Computed values

At the DFT (r2SCAN) level, RuGaO$_4$ (#13) shows a mass density of 6.39 g/cc, an E$_{hull}$ (compound itself excluded from the hull) of 20 meV/atom and a cohesive energy (E$_{coh}$) of 4.87 eV atom⁻¹. At the DFT (PBEsol) level, AgNi$_3$Mg$_4$Sb$_4$ (#215) shows a volume per atom of 19.1 A^3/atom. At the PBEsol with the coupling to phonons level, Al$_2$PdTc$_2$ (#139) shows a Sommerfeld constant γ of 6.13 mJ/(mol K²). At the r2SCAN+D4 level, ThTeF$_2$ (#129) shows a calculated energy gap of 2.03 eV. At the DFT (PBEsol) level, sodium hydrogen difluoride (NaHF$_2$) (#166) (pressurized to 6 GPa) shows a lowest zone-centre optic mode frequency (negative when imaginary) of 184.7 cm-1. According to PET-OMAD-S (machine-learned potential), B1 sodium iodide (pressurized to 2 GPa) has a bulk elastic modulus of 25 GPa. Experiment gives NaI (rocksalt, Fm-3m) at ambient pressure a bulk modulus of 14.91 GPa (298 K, isothermal, from compiled elastic constants). According to LAK, GaInNAs (#160) has a density of states within about 0.2 eV of the Fermi energy of 0.206 states/eV per atom. At the DFT (r2SCAN) level, TiGe3O8 (C2/m) (+2% biaxial strain in the (010) plane) shows an electron band mass of 1.28 mₑ. According to DFT (r2SCAN), AlTa$_3$C$_2$ MAX phase has a volume per atom of 13.2 A^3/atom. As measured, it has a volume of 13.18 Å³/atom (293 K, diffraction). According to r2SCAN+D4, GaAsCl8 (F-43m) has a heat of formation of -0.92 eV atom⁻¹. At the PBE with spin-orbit coupling level, BiHgF3 (R3m) shows an overall share of the conduction edge's spins on one axis in PBE of 50 % and an energy splitting between the valence-edge valleys at the PBE level of 0.000 meV. According to MS2, calcite calcium carbonate has an electron band mass of 1.81 mₑ.